Computed values

compound	symmetry	case	theory	remark	result	measured
Cd$_2$SiTe$_4$	I$\bar{4}$, No. 82	-	r2SCAN+rVV10	-	formation energy from the elements -0.33 eV per atom	-
BaSc$_2$Se$_4$O$_{12}$	P$\bar{1}$, No. 2	-	DFT (r2SCAN)	-	valence-band Fröhlich constant 6.28; average LO phonon energy 44 meV	-
AlCoIrTi	F$\bar{4}$3m, No. 216	-	PBEsol+DMFT	-	largest local d moment surviving at long times in the paramagnet 0.706 μB; largest unscreened (instantaneous) d-shell local moment 1.543 μB; quasiparticle mass renormalization 2.200	-
Mo$_4$Ta$_5$Hf	P4/mmm, No. 123	-	DFT (r2SCAN)	metallic, and in good metals electrons carry most of the heat	bulk-to-shear modulus ratio 3.25; speed of sound (longitudinal) 4.56 km/s; shear sound velocity 2.13 km/s; mean sound velocity v$_m$ 2.40 km/s; Θ$_D$ 276 K; glass limit of κ$_{lat}$ 0.73 W/(m·K)	-
hexagonal FeGe	P6/mmm, No. 191	-	PBEsol+SOC	-	net magnetization 0.69 Bohr magnetons per atom	FeGe (cubic B20, P213): saturation moment per atom 0.5 μB
NpCdCsS$_3$	Cmcm, No. 63	-	r2SCAN+rVV10	-	DOS effective mass m$_d$* of the conduction band 0.85 m_e; conduction-band effective DOS at 300 K 2e+19 per cm³; energy of the next same-spin conduction band above the lowest conduction band 0.02 eV; effective mass (holes) 1.6 m_e; m$_h$* (DOS) 6.0 m_e; 300 K effective density of valence-band states N$_V$ 3.7e+20 per cm³	-
CdPtF6	R-3	-	DFT (r2SCAN)	-	Pt–F nearest-neighbor distance 1.94 Å; Cd–F nearest-neighbor distance 2.23 Å	-
C$_8$H$_5$FeNO$_2$S	P$\bar{1}$, No. 2	-	r2SCAN+rVV10	-	hole effective mass m$_h$* at 19° from the b* axis 11 m_e; hole effective mass at 19° from [1$\bar{1}$0] 41 m_e	-
Hf8ON2	C2/m	-	DFT (r2SCAN)	-	real part of the dielectric function at 633 nm 2.9; imaginary dielectric function ε$_2$(633 nm) 16	-
(110)-oriented perovskite TaSrO$_2$N surface	I4/mcm, No. 140	terminated by O over Ta$_2$N$_2$, from the bulk band edges	DFT (r2SCAN)	-	surface EA 4.28 eV	-
ZnLa$_3$	P4/mmm, No. 123	-	DFT (r2SCAN)	-	resistivity × MFP, worst axis 71.3 ×10⁻¹⁶ Ω m²	-
Na3Ge3TaSi2O14	P321	-	DD-r2SCANH with spin-orbit coupling	-	theoretical energy gap 6.57 eV	-